Calculated properties

Crystal, Symmetry, Case, Theory, Remark, Electronic specific-heat coefficient γ [mJ/(mol K²)], expt.
orthorhombic intermetallic Sc2NiAl, "Pmm2, no. 25", -, PBEsol+DMFT, -, 5.008, -
tetragonal intermetallic Al5Ni, "P4/mmm, no. 123", -, PBEsol+DMFT, -, 5.460, -
rhombohedral zirconium titanium selenide ZrTi2Se6, "R-3, no. 148", -, PBEsol+DMFT, -, 1.926, -
hexagonal rhenium iron germanide ReFeGe, "P63/mmc, no. 194", at the lattice parameters of MnFeGe, PBEsol+DMFT, -, 16.014, -
cubic intermetallic CoPt3, "Pm-3m, no. 221", uniaxial [110] strain of +0.75%, PBEsol+DMFT, -, 88.80, -
Ru2CuO6, P42/mnm, -, PBEsol+DMFT, -, 21.519, -
tetragonal intermetallic VFeNi2, "P4/mmm, no. 123", -, PBEsol+DMFT, -, 20.036, -
tetragonal intermetallic W2IrRh, "P4/mmm, no. 123", -, PBEsol+DMFT, -, 4.176, -
tetragonal barium nickel palladium phosphide BaNiPdP4, "I-4m2, no. 119", uniaxial [100] strain of -1.5%, PBEsol+DMFT, -, 5.376, -
tetragonal titanium selenide Ti3Se2, "I4/mmm, no. 139", -, PBEsol+DMFT, -, 5.745, -
tetragonal intermetallic Y3Ru2Au, "P4/mmm, no. 123", -, PBEsol+DMFT, -, 9.006, -
Nb2VSnSe8, P3m1, -, PBEsol+DMFT, -, 32.18, -
LaRhBN, P4/nmm, -, PBEsol+DMFT, -, 2.140, -
trigonal zirconium niobium rhenium sulfide ZrNb2ReS8, "P3m1, no. 156", -, PBEsol+DMFT, "doubtful: the k-mesh, or the interpolation on it, may be too coarse", 21.23, -
cubic chromium iron silicide CrFeSi2, "Fm-3m, no. 225", -, PBEsol+DMFT, -, 18.208, -
hexagonal intermetallic YTi2Al6, "P6/mmm, no. 191", at the lattice parameters of YSc2Al6, PBEsol+DMFT, -, 13.896, -
rhombohedral intermetallic LuCo, "R-3m, no. 166", -, PBEsol+DMFT, -, 11.372, -
Pt4NiAlCo4, Cmmm, -, PBEsol+DMFT, -, 185.6, -
trigonal hafnium titanium bismuth arsenide Hf3TiBi2As2, "P3m1, no. 156", -, PBEsol+DMFT, -, 5.976, -
tetragonal intermetallic PtNi4, "I4/mmm, no. 139", -, PBEsol+DMFT, -, 72.90, -
orthorhombic AlTi4C2O, "Amm2, no. 38", -, PBEsol+DMFT, -, 8.456, -
AlB2-type VB2, P6/mmm, +1.5% shear strain between [0001] and [1-100], PBEsol+DMFT, -, 3.555, "VB2 (P6/mmm): Sommerfeld coefficient = 3.99 mJ/(mol K²) (from the heat capacity, on a strongly textured, nearly single-crystalline sample)"
tetragonal intermetallic Ta4Ru, "I4/m, no. 87", "(100) facet, 3.6 Å thick film", PBEsol+DMFT, -, 13.230, -
orthorhombic intermetallic Ru3Co2Cu, "Amm2, no. 38", -, PBEsol+DMFT, -, 38.136, -